DFT results

GGA-PBEsol predicts that rhombohedral BeZnSTe (R3m) has a V/N of 20.9 Å³ per atom.
GGA-PBE predicts that cubic NbMo (Pm3̄m) has a V/N of 16.8 Å³ per atom.
r2SCAN meta-GGA predicts that Ti2Ge2SbTe (Pmma) has a V/N of 19.1 Å³ per atom.
r²SCAN+rVV10 predicts that tetragonal ThAsSe (P4/nmm) has a V/N of 24.1 Å³ per atom.
GGA-PBE gives POF3 (P-3m1) a V/N of 18.7 Å³ per atom.
In the lab, Na2S (Fm-3m) shows a volume of 23.39 Å³/atom (diffraction). GGA-PBE predicts that cubic Na₂S has a V/N of 23.7 Å³ per atom.
PET-OMat-S (machine-learned potential) gives hexagonal TaWN₂ (P6̄m2) a V/N of 10.7 Å³ per atom.
r2SCAN meta-GGA gives cubic MgRh₃B (Pm3̄m) a V/N of 13.5 Å³ per atom.
r²SCAN+D4 predicts that Bi2Sb2Si2Se3 (P-3m1) has a V/N of 28.8 Å³ per atom.
r²SCAN+rVV10 gives Tl2HfBr6 (P21/c) a V/N of 31.7 Å³ per atom.
r²SCAN+U predicts that Cs2LiCrF6 (P-3m1) has a V/N of 17.0 Å³ per atom.
r2SCAN meta-GGA gives monoclinic LiRhF₄ (P2₁/c) a V/N of 10.9 Å³ per atom.
In the lab, unstrained GaP (F-43m) shows a volume of 20.24 Å³/atom (diffraction). PET-OMAD-S (machine-learned potential) predicts that GaP ((001)-plane biaxial strain: -0.75%) has a V/N of 19.9 Å³ per atom.
r²SCAN+U gives monoclinic RbCuCoF₇ (Pc) a V/N of 13.5 Å³ per atom.
r2SCAN meta-GGA predicts that monoclinic Ca₂V₂O₇ (C2/m) has a V/N of 14.7 Å³ per atom.
r2SCAN meta-GGA gives rhombohedral Cd₆Ga₇Nb₃O₂₄ (R3̄c) a V/N of 12.1 Å³ per atom.
r2SCAN meta-GGA gives rhombohedral Mg₃IrO₆ (R3) a V/N of 10.4 Å³ per atom.
In the lab, CdS (P63mc) shows a volume of 25.12 Å³/atom (diffraction). GGA-PBE predicts that wurtzite CdS has a V/N of 26.3 Å³ per atom.
r2SCAN meta-GGA gives rhombohedral InHfS₂ (R3̄m) a V/N of 24.0 Å³ per atom.
GGA-PBEsol gives Lu2Rh2Pb (Cmmm) a V/N of 21.1 Å³ per atom.
In the lab, unstrained WC (P-6m2) shows a volume of 10.38 Å³/atom (300 K, diffraction). GGA-PBEsol predicts that hexagonal WC (P-6m2) (+1.5% biaxial strain in the (10-10) plane) has a V/N of 10.5 Å³ per atom.
GGA-PBE predicts that trigonal K₆AsI₃ (P3̄m1) has a V/N of 50.3 Å³ per atom.
r2SCAN meta-GGA predicts that tetragonal Zr₈Rh₉Sb₉ (I4̄m2) has a V/N of 21.4 Å³ per atom.
In the lab, NaAlSe2 (C2/c) shows a volume of 24.88 Å³/atom (diffraction). HSE06 hybrid DFT gives NaAlSe2 (I-42d) a V/N of 26.6 Å³ per atom.
r²SCAN+U gives monoclinic NaNbF₆ (C2/m) a V/N of 17.5 Å³ per atom.
r2SCAN meta-GGA gives NaAlSiS4 (I-4) a V/N of 22.7 Å³ per atom.
As measured, TiN (Fm-3m) at ambient pressure has a volume of 9.49 Å³/atom (diffraction). r2SCAN meta-GGA predicts that TiN (pressurized to 4.5 GPa) has a V/N of 9.3 Å³ per atom.
r2SCAN meta-GGA gives orthorhombic CeReB₂ (Pnma) a V/N of 13.0 Å³ per atom.
r2SCAN meta-GGA gives orthorhombic BeCN₂ (Cmc2₁) (spin-restricted) a V/N of 7.5 Å³ per atom.
GGA-PBE gives tetragonal NaAuZn (P4/nmm) a V/N of 22.1 Å³ per atom.
r²SCAN+rVV10 predicts that cubic Sc₂Ir₆C (Fm3̄m) has a V/N of 14.0 Å³ per atom.
Stillinger-Weber (force field) gives Hg2STe (P3m1) a V/N of 29.0 Å³ per atom.